Simulation summary

SrZn2In5 (Immm); r²SCAN; absorption cross section per unit volume of a small sphere in water from 400 to 700 nm 8.6 μm²/μm³; absorption cross section per unit volume of a small sphere in water from 700 to 1350 nm 2.3 μm²/μm³
Nb4AuAl (Cmmm); r²SCAN; Drude plasma energy ħΩ_p 5.13 eV; Fermi-surface rms average of vF 4.81 ×10⁵ m/s; bulk resistivity × electron mean free path 10.4 ×10⁻¹⁶ Ω m²; smallest principal plasma frequency 3.65 eV; highest plasma frequency ωp in any direction 5.93 eV; resistivity × MFP along the best axis 7.78 ×10⁻¹⁶ Ω m²
S substituting for Si at the PtSi(110)/Si(111) interface, 1.3 x 10^14 cm^-2; r²SCAN (remark: another sort of site lies lower; an idealized interface; this method failed its lab check); Schottky barrier height for electrons, φBn 0.31 eV; hole barrier height 0.46 eV
Li2MgGeSe4 (I-4); PET-OMat-S+D3(BJ) (machine-learned potential); bulk modulus B0 37 GPa
KBa2AsO (P4/mmm); r2SCAN+rVV10 shifted to the HSE06 gap; index of refraction at 589 nm for light polarized perpendicular to the c-axis 2.88; real part of the refractive index for E ∥ c at 589 nm 2.89
cesium antimony bromide (Cs3Sb2Br9) (P-3m1), geometry: r2SCAN-rVV10; G₀W₀@r2SCAN, plus r2SCAN's shift by spin-orbit coupling; calculated direct band gap 3.08 eV [experiment: optical gap = 2.66 eV (powder, exciton absorption peak)]
P-3m1 SiTe2(0001) on P4/ncc Sr3SiO5(110); r2SCAN+rVV10; minimum interfacial distance 1.93 angstrom; dipole potential step across the interface 1.41 eV
RbAgS (P63/mmc); DFT-LDA (remark: doubtful: the gap is so narrow that the bands may be inverted); orientationally averaged effective hole mass (harmonic average) 0.115 m₀
LaYSc2O6 (P4/mmm); SCAN; calculated VBM–CBM gap 3.02 eV
Sc4TeS2 (Cmcm); r²SCAN; L* value 77; colour parameter a* -1; b* value 11; CIELAB chroma C* 11
BiTeSe (C2/m); r2SCAN+rVV10; RMS atomic displacement (Bi, a axis, 298 K) 0.140 angstrom; RMS atomic displacement (Bi, b axis, 298 K) 0.140 angstrom; r.m.s. amplitude of thermal vibration of Bi along the c-axis at T = 298 K 0.144 angstrom; RMS atomic displacement (Te, a axis, 298 K) 0.134 angstrom; RMS atomic displacement (Te, b axis, 298 K) 0.125 angstrom; r.m.s. amplitude of thermal vibration of Te along the c-axis at T = 298 K 0.128 angstrom
copper(I) tetrabromoaluminate (CuAlBr4) (P-42c), p-type transport; r2SCAN + SOC (remark: The holes are so heavy that they may hop rather than move in bands, which the calculation assumes); maximum PF/τ at 600 K 7.7 ×10¹⁰ W/(m K² s); maximum PF/τ at 900 K 7.3 ×10¹⁰ W/(m K² s)
ZnInGaS4 (I-4); r²SCAN; bulk modulus B0 44 GPa
Li3AsSe4 (Pmn21); HSE; calculated direct band gap 2.46 eV; bandgap calculated with spin–orbit coupling (SOC) 2.34 eV
Sr2CuCl6 (P21/c); r2SCAN+rVV10; effective mass of electrons at an angle of 7° to the crystallographic c axis 9.6 m₀; me* along b 27 m₀; effective electron mass at 7° to the a* axis 35 m₀
ordered In0.75Al0.25P (P-43m), conduction-band electrons; r2SCAN + SOC; Seebeck coefficient at room temperature and a carrier concentration of 1e+18 cm⁻³ -247 μV/K; Seebeck coefficient at room temperature and a carrier concentration of 1e+19 cm⁻³ -90 μV/K; Seebeck coefficient at room temperature and a carrier concentration of 1e+20 cm⁻³ -45 μV/K